Researchers measured Pu2O3 (β, hexagonal, P-3m1, Z = 1) and found that its cell volume V is 76.12 Å³.
Researchers measured Si3N4 (trigonal, P31c, 28 atoms per cell) and found that its cell volume V is 293.3 Å³.
When BaLiSb (P63/mmc, 6 atoms per cell, 293 K, diffraction) is measured, the cell volume V is 187.3 Å³.
When Mo5SiB2 (tetragonal, I4/mcm, 32 atoms per cell) is measured, the cell volume V is 396.7 Å³.